DFT results

Task: estimate the r²SCAN result for the Zr-Nb-Ru compound Zr₂Nb₃Ru [P6₃/mmc, #194].
Answer: volume 19.3 Å³ per atom

Q: What does r²SCAN give for Ca3Al2O6 [R3c]?
A: The volume is 13.5 Å³ per atom.
In experiments on Ca3Al2O6 (Pm-3m), the volume is 13.43 Å³/atom (diffraction).

Task: estimate the r²SCAN result for Ac2WN4 [C2/m].
Answer: volume 17.4 Å³ per atom

Q: What does r²SCAN give for the yttrium gallium oxide Y₃GaO₆ [Cmc2₁, #36]?
A: The volume is 13.3 Å³ per atom.

Task: estimate the PET-OMat-S (machine-learned potential) result for Be3Zn3S4Te2 [P3m1].
Answer: volume 20.1 Å³ per atom

Task: estimate the r²SCAN result for Mn2SiC [P63/mmc].
Answer: volume 10.6 Å³ per atom

Q: What does r²SCAN give for Li2Ga2Se3Te [C2]?
A: The volume is 25.0 Å³ per atom.

Q: What does r²SCAN give for La₂NTe [P4/nmm, #129]?
A: The volume is 26.8 Å³ per atom.

Q: What does r²SCAN give for the Cr-Rh-Ir compound CrRh₃Ir₆ [P2₁/m, #11]?
A: The volume is 13.9 Å³ per atom.

Task: estimate the HSE result for Al₅N₂PSbAs [Cm, #8].
Answer: volume 16.5 Å³ per atom

Task: estimate the MACE-MPA-0 (machine-learned potential) result for the barium copper arsenide BaCuAs [I4₁md, #109].
Answer: volume 25.7 Å³ per atom

Q: What does r²SCAN give for the calcium scandium platinum silicide Ca₂ScPt₄Si₃ [P-4m2, #115]?
A: The volume is 18.3 Å³ per atom.